Computed values

Formula; Symmetry; Method; Bulk modulus B0 [GPa]; experiment
ErNiIn; P-62m; r2SCAN; 98; -
tetragonal Co3V2Zn; P4/mmm; r2SCAN; 190; -
tetragonal O4PTb; I41/amd; r2SCAN; 153; -
tetragonal Br3CuRb; I4/mmm; r2SCAN+rVV10; 21; -
C; Fd-3m; r2SCAN; 450; bulk modulus = 443 GPa (diamond)
rhombohedral Mg2RuZn3; R-3m; r2SCAN; 102; -
orthorhombic MgO4Se; Cmcm; r2SCAN; 68; -
orthorhombic CuInS3Sr; Cmcm; PET-OMAD-S (machine-learned potential); 56; -
Mg6Au5Sn; Immm; r2SCAN; 83; -
hexagonal AlNiTi; P63/mmc; r2SCAN; 144; -
tetragonal Ge4N3Sc10; I4/mmm; r2SCAN; 113; -
tetragonal NbV3; P4/nmm; PBEsol; 191; -
C12H18N4; P21/c; r2SCAN+rVV10; 12; -
orthorhombic BaO3Se; Pnma; r2SCAN; 49; -
Sr2ZnBiP; P21/m; r2SCAN+rVV10; 36; -
cubic F6GeZr; Fm-3m; r2SCAN; 64; -
rhombohedral Lu4O14PbSn3; R-3m; MACE-MPA-0 (machine-learned potential); 187; -
orthorhombic Al3RhRu3Ta; Amm2; MACE-MPA-0 (machine-learned potential); 242; -
rhombohedral Cl12CoSc7; R-3; r2SCAN; 29; -
rutile F2Mg; P42/mnm; PBE; 91; bulk modulus = 101.9 GPa (298 K, ultrasonic pulse superposition)
brannerite-type MnV2O6; C2/m; r2SCAN+U; 79; -
C14 Laves phase NbFe2; P63/mmc; r2SCAN; 174; -
monoclinic Ca2PtSn2; C2/m; r2SCAN; 62; -
tetragonal AlHf4Ni; I422; MACE-MPA-0 (machine-learned potential); 131; -